DFT results

Task: estimate the r²SCAN+rVV10 result for La4SnTe3 (I4/mmm).
Answer: 400–700 nm absorption cross section per volume of a sphere in water in the small-particle limit 18 μm²/μm³ and 700–1350 nm absorption cross section per volume of a sphere in water in the small-particle limit 12 μm²/μm³

Q: What does DFT-HSE06 give for MgCu2B2 (I4/mmm)?
A: The density of states N(E) averaged over approximately EF ± 0.2 eV is 0.207 states/eV per atom.

Task: estimate the DFT-HSE06 result for a Ca vacancy (V_Ca) in CaSr3O4 (Cmmm, #65).
Answer: E(−2/−1) - E_VBM 0.95 eV and E_CBM - E(−2/−1) 3.86 eV

Q: What does r²SCAN+U give for MoCrLaCaO6 (Pc, #7)?
A: The single-crystal elastic constant C11 is 284 GPa, the single-crystal elastic constant C12 is 167 GPa, the single-crystal elastic constant C13 is 115 GPa, the single-crystal elastic constant C22 is 273 GPa, the single-crystal elastic constant C23 is 107 GPa and the single-crystal elastic constant C33 is 342 GPa.

Task: estimate the DFT-HSE06 result for CaScSeS (R3m).
Answer: density of states N(E) averaged over approximately EF ± 0.2 eV 0.345 states/eV per atom and avg. Fermi velocity vF 6.056 10⁵ m/s

Task: estimate the revTPSS result for RhRu2ScB2 (Cmmm, #65) (remark: doubtful: it includes the strain energy of another functional's geometry).
Answer: formation energy from the elements -0.53 eV/atom

Q: What does N12 give for Pb6SSe4Te (P3m1, #156) ((0001) plane strained biaxially by -1.2%)?
A: The E_strain is 2.081 meV atom⁻¹ and the mean in-plane stress σ∥ (positive = tensile) is -0.871 GPa.

Q: What does r²SCAN+SOC give for conduction electrons in Ag3GaP2O8 (C2/m, #12)?
A: The maximum PF/τ at room temperature is 3.0 ×10¹⁰ W/(m K² s), the maximum PF/τ at 600 K is 8.1 ×10¹⁰ W/(m K² s) and the maximum PF/τ at 900 K is 14 ×10¹⁰ W/(m K² s).

Q: What does DFT-r2SCAN give for Pt12In3Sb (P4/mmm)?
A: The theoretical band gap including spin-orbit coupling is 0.00 eV.

Task: estimate the r²SCAN+D3(BJ) result for C4H4Br2HgN2 (C2/c, #15).
Answer: average electron effective mass 2.33 m0

Task: estimate the DFT-HSE06 result for interstitial H in Sc2Se3 (Fddd).
Answer: E(−1/+1) - E_VBM 1.30 eV and E_CBM - E(−1/+1) 0.16 eV

Q: What does DFT-HSE06 give for Y2BaS4 (Pnma, #62)?
A: The optical permittivity ε_opt is 5.25, the optical refractive index is 2.29, the birefringence Δn is 0.052, the below-gap reflectance is 0.154 and the αe is 25.0 Å³ per formula unit.

Task: estimate the DFT-r2SCAN result for YSF (P63/mmc).
Answer: formation energy from the elements -3.32 eV/atom

Q: What does DFT-HSE06 give for Cs2NaGdH4F2 (I4/mmm)?
A: The theoretical minimum vertical gap between the valence and conduction bands is 3.48 eV.

Q: What does HSE06+D3(BJ) give for FeOCl-type zirconium nitride bromide?
A: The volume is 20.6 Å³ per atom.
In the lab, ZrNBr (Pmmn) shows a volume of 21.37 Å³/atom (diffraction).

Task: estimate the r²SCAN+SOC result for C10H9CuN2O8 (P-1, #2).
Answer: valence-band spin-splitting energy 0.00 meV, VB spin-splitting coefficient α 0.00 eV Å, spin splitting ΔCB 0.00 meV and k-linear conduction-band spin-splitting coefficient 0.00 eV Å

Task: estimate the DFT-HSE06 result for a Nb substitutional on vanadium (Nb_V) in VFrN2 (Fd-3m, #227) (substituted fraction x = 1/8).
Answer: lattice parameter a 8.390 Å, mean distance between the dopant and its 4 nearest neighbours 1.923 Å and volumetric strain based on volume per atom 2.469 %

Task: estimate the DFT-PBEsol result for Al4GaN5 (I4/m, #87) (+1% uniaxial deformation along [001]).
Answer: volume 8.5 Å³ per atom

Task: estimate the r²SCAN+U+rVV10 result for VBrCl (P3m1, #156).
Answer: average electron effective mass 4.50 m0

Q: What does DFT-r2SCAN give for PdNi4Hf (F-43m, #216)?
A: The net magnetization is 0.18 T and the spin polarization at EF is -55 %.

Q: What does r²SCAN+rVV10 shifted to the HSE06 gap give for C20H26FNO2 (P1, #1)?
A: The refractive index n (λ → ∞) is 1.65, the optical permittivity ε_opt is 2.71, the refractive index at 589 nm is 1.67, the Δn (long-wavelength limit) is 0.133, the refractive-index anisotropy at 589 nm is 0.147 and the Abbe no. is 38.

Q: What does r²SCAN+U+rVV10 give for CoK2I4 (P2_1/m, #11)?
A: The number of 3p electrons per potassium atom in filled states is 6.0, the K 3p-band center vs. VBM (occupied states) is -12.86 eV, the number of 3d electrons per cobalt atom in filled states is 7.4, the Co 3d-band center vs. VBM (occupied states) is -3.54 eV, the number of 5p electrons per iodine atom in filled states is 5.6 and the I 5p-band center vs. VBM (occupied states) is -1.21 eV.

Q: What does r²SCAN+rVV10 give for AlLiCs2Cl6 (P-3m1, #164)?
A: The average electron effective mass is 0.67 m0.

Task: estimate the DFT-r2SCAN result for Sc5IrCu4 (P4/mmm).
Answer: number of 3d electrons per scandium atom in filled states 1.9, occupied Sc 3d band center relative to the Fermi level -2.14 eV, number of 5d electrons per iridium atom in filled states 8.1, occupied Ir 5d band center relative to the Fermi level -3.13 eV, number of 3d electrons per copper atom in filled states 9.7 and occupied Cu 3d band center relative to the Fermi level -3.37 eV

Task: estimate the DFT-r2SCAN result for GaCu3Pt4 (P4/mmm, #123).
Answer: bare conduction-electron plasma energy Ep 5.30 eV, position of the lowest plasmon resonance 18.66 eV, Q_LSP (−ε′/ε″) at 633 nm 0.42, solar energy absorption of an opaque layer 38 %, daylight transmittance of a 10 nm film 25 % and spectral width of the indefinite-permittivity range 0.00 eV

Q: What does DFT-r2SCAN give for CaAg4P2 (R-3m, #166)?
A: The formation energy from the elements is -0.31 eV/atom.

Q: What does Boltzmann equation in PET-MAD, on a structure that the potential relaxed and DFT didn't give for InAgSi2As4 (I-4, #82) (temperature: 300, grain: 50)?
A: The κl,avg (grain size 50 nm, 300 K, MLIP-BTE) is 1.97 W/mK.

Q: What does r²SCAN+rVV10 with HSE06 band edges give for interstitial Ba (Ba_i) in TiBa2S4 (P2_1/m, #11) (remark: further charges may be stable)?
A: The E(+1/+2) - E_VBM is 2.46 eV and the E_CBM - E(+1/+2) is 0.84 eV.

Task: estimate the HSE06+D3(BJ) result for a Ge substitutional on Sb (Ge_Sb) in Sb2STe2 (R-3m, #166) (substituted fraction x = 1/14) (remark: doubtful: it includes the strain energy of another functional's geometry).
Answer: energy of substitution 0.49 eV

Task: estimate the DFT-r2SCAN result for Sc4TiN5 (I4/mmm).
Answer: u_rms,∥c(Sc, 298 K) 0.055 Å, root mean square atomic displacement (Sc, ⊥ c, 298 K) 0.053 Å, u_rms,∥c(Ti, 298 K) 0.053 Å, root mean square atomic displacement (Ti, ⊥ c, 298 K) 0.073 Å, u_rms,∥c(N, 298 K) 0.060 Å and root mean square atomic displacement (N, ⊥ c, 298 K) 0.060 Å

Task: estimate the DFT-r2SCAN result for Cu2NdSi2 (I4/mmm, #139).
Answer: ρ × λ (worst axis) 16.3 ×10⁻¹⁶ Ω m²

Task: estimate the DFT-r2SCAN result for InTcZr2 (P4/mmm, #123).
Answer: magnetic moment per atom 0.00 Bohr magnetons per atom